Formula & Symmetry & System & Functional & Remark & Result & experimental value \\
\hline
Au4 Sn4 Zr3 & I-42m & - & HSE06 & - & calculated direct band gap 1.16 eV; calculated electronic band gap E_g with SOC included 0.58 eV; calculated min. direct gap (incl. SOC) 1.08 eV & - \\
alpha-CaAlF5 & C2/c & electrons & r2SCAN + SOC & - & thermopower at 600 K for a doping level of 1e+18 cm⁻³ -512 μV/K; thermopower at 600 K for a doping level of 1e+19 cm⁻³ -316 μV/K; thermopower at 600 K for a doping level of 1e+20 cm⁻³ -138 μV/K & - \\
Fe2 Ta1 & P63/mmc & - & r²SCAN & - & absorption cross section per particle volume (C_abs/V) for a small sphere immersed in water, 400 to 700 nm 11 μm²/μm³; absorption cross section per particle volume (C_abs/V) for a small sphere immersed in water, 700 to 1350 nm 3.9 μm²/μm³ & - \\
Mn2 Pd9 Sc1 & P4/mmm & - & r²SCAN & - & elastic shear modulus 58.4 GPa; Young's modulus 156 GPa; Poisson's ratio 0.34; density ρ 10.2 g/cm^3; B 161 GPa; elastic anisotropy (universal index) 1.1 & - \\
O2 V1 & P-1 & - & r2SCAN+U & - & elastic shear modulus 52.0 GPa; Young's modulus 132 GPa; Poisson's ratio 0.27; density ρ 3.91 g/cm^3; B 87.9 GPa; elastic anisotropy (universal index) 0.66 & O2 V1 (monoclinic M1, P21/c): bulk modulus 194 GPa (single crystal, 300 K, single-crystal XRD equation of state); O2 V1 (monoclinic, P21/c): density 4.65 g/cm³ (X-ray density) \\
Cd1 S4 Sn1 Tl2 & I-42m & - & r2SCAN+rVV10 & - & average electron effective mass 0.47 m₀ & - \\
ordered Cd0.5Zn0.5Se & Amm2 & - & HSE06 & doubtful & calculated E_g (direct) 1.054 eV & Cd0.5Zn0.5Se (alloy, F-43m): band gap 2.1 eV (experimental value quoted from Adachi's 2009 compilation) \\
Au3 Nb1 Te4 & P-43m & point defect Co_{Nb}, Δμ at the growth limit of lowest defect ΔH_f & r2SCAN+rVV10 with HSE06 band edges & - & defect formation energy of the -3 charge state for E_F at the valence band edge 3.96 eV; defect formation energy of the -4 charge state for E_F at the valence band edge 5.68 eV & - \\
Mg4IrPdSi2 & P-6m2 & - & r²SCAN & - & n(Ir 5d) per atom summed over filled states 8.4; band center ε_5d − E_F of occupied Ir states -3.31 eV; n(Pd 4d) per atom summed over filled states 9.4; band center ε_4d − E_F of occupied Pd states -4.44 eV; n(Si 3p) per atom summed over filled states 3.6; band center ε_3p − E_F of occupied Si states -3.67 eV & - \\
Ni7Mg & Fm-3m & -1% biaxial strain in the (001) plane & GGA-PBEsol & - & density ρ 8.358 g/cm^3; ⟨d_NN⟩ 2.463 Å; minimum first-shell coordination distance d_min of Ni 2.463 Å; longest Ni–neighbour distance in the first coordination sphere 2.491 Å; strain component in the direction normal to (001) 1.213 % & - \\
Ge2 O6 Sn1 (1 1 0) surface & C2/c & top layer O, then O and Sn & r²SCAN & - & filled surface-state level above E_v 0.15 eV; bulk CBM minus lowest unoccupied surface-state energy 0.14 eV; average surface stress (f_xx + f_yy)/2 (positive in tension) 2.2 N/m & - \\
Al3 Cu1 Ir4 & P4/mmm & - & r2SCAN+rVV10 & doubtful: it includes the strain energy of another functional's geometry & formation energy per atom -0.8 eV per atom & - \\
F6 K1 Na2 Sb1 & R3 & - & r²SCAN & - & ab-plane effective electron mass 1.5 m₀; electron mass parallel to the c-axis 0.69 m₀ & - \\
Cl1 I1 Sn1 & Pnma & p-type transport & HSE06 + SOC & - & thermopower at 600 K for a doping level of 1e+18 cm⁻³ 738 μV/K; thermopower at 600 K for a doping level of 1e+19 cm⁻³ 540 μV/K; thermopower at 600 K for a doping level of 1e+20 cm⁻³ 342 μV/K; thermopower at 600 K for a doping level of 1e+21 cm⁻³ 150 μV/K & - \\
Al2 Ga1 P3 & Cc & - & r²SCAN & - & E_hull 3 meV per atom; cohesive energy E_c 4.03 eV per atom; density ρ 2.93 g/cm^3 & - \\
In4 Sc1 Sr3 & P4/mmm & - & r²SCAN & - & average atomic basin volume of strontium from Bader analysis 21.5 Å^3; average atomic basin volume of scandium from Bader analysis 14.4 Å^3; average atomic basin volume of indium from Bader analysis 40.6 Å^3 & - \\
Ba3 Li1 O21 Ta3 Zr5 (1 1 2) surface & Cmc21 & - & r²SCAN & - & surface energy σ 1.2 J/m^2 & - \\
Ga2VBr2Cl6 & P-3 & - & r2SCAN+U+rVV10 & - & paramagnetic Curie–Weiss temperature -5.1 K & - \\
Ba2ScZn3Sn4 & P-4m2 & - & r²SCAN & - & principal component of the electric field gradient at the barium site -2.90 ×10²¹ V/m²; Ba quadrupolar asymmetry parameter η_Q 0.84; magnitude of C_Q(Ba) 16.5 MHz; highest nuclear quadrupole resonance frequency of barium 9.19 MHz; principal component of the electric field gradient at the scandium site -1.16 ×10²¹ V/m²; Sc quadrupolar asymmetry parameter η_Q 0.00 & - \\
La1 Zn13 & Fm-3c & - & r²SCAN & - & density of states at the Fermi level 0.25 per eV per atom & - \\
I4 Mg1 V1 & R-3m & point defect Sr_{Mg}, sublattice concentration 1/4 & EV93 & - & cell spin magnetic moment 11.99 Bohr magnetons; maximum spin magnetic moment on a single atom 2.677 Bohr magnetons & - \\
Ca3 Pd4 Si4 & Immm & - & r²SCAN & - & reflectivity at 450 nm 52 %; reflectivity at 550 nm 58 %; reflectivity at 633 nm 56 %; reflectivity at 650 nm 57 % & - \\
Ag1 Co2 F8 Ni1 & Cmmm & - & r2SCAN+U & - & formation energy per atom -2.1 eV per atom & - \\
Si6O11(C4H10N2)(OH)2 & C2/c & gap: HSE06, wavelength: 589, thickness: 500 & r²SCAN & - & calculated Kane parameter E_p for the transition across the lowest direct bandgap 0.00 eV & - \\
As2 Ba1 In2 & P63/mmc & - & r2SCAN+rVV10 & - & percentage of solar radiation absorbed by an opaque slab 62 %; T_vis of a 10 nm film 33 %; hyperbolic window width 0.00 eV; absorptive part ε_2 of the interband dielectric function averaged from 800 to 2500 nm 1.6 & - \\
P1 V1 Zr1 & P4/nmm & - & r²SCAN & - & reflectivity at 450 nm 54 %; reflectivity at 550 nm 56 %; reflectivity at 633 nm 55 %; reflectivity at 650 nm 56 % & - \\
Cu1 Mg1 Sc1 Se3 & Cmcm & - & r2SCAN + SOC & - & SOC-induced valence-band spin splitting 0.00 meV; linear spin-splitting coefficient for holes 0.00 eV Å; spin splitting of the conduction band 0.00 meV; linear spin-splitting coefficient of the conduction band 0.00 eV Å & - \\
Fe2 Pd1 Zr3 & P4/mmm & - & r²SCAN & - & AFM ordering temperature (T_N) 615 K; molecular-field ordering temperature 867 K; paramagnetic Curie–Weiss temperature 842 K & - \\
glassy Al0.55Hf0.4Sr0.05O1.675 & - & - & r2SCAN+rVV10 & a learned potential made the glass & density ρ 6.167 g/cm^3; Young's modulus 143.744 GPa; average coordination number of the cations 5.378; mean bond length 2.001 Å; formation energy per atom -3.441 eV per atom & - \\
Cu4 Ga4 Y3 & Immm & - & r²SCAN & - & reflectivity at 450 nm 45 %; reflectivity at 550 nm 45 %; reflectivity at 633 nm 51 %; reflectivity at 650 nm 54 % & - \\
LaGaSi & Pmma & - & r²SCAN & - & compression modulus 80 GPa & - \\
Au1 Cd1 Cs2 I1 & P4/nmm & at 2 GPa & HSE06 & - & average volume per atom 39 Å^3/atom & - \\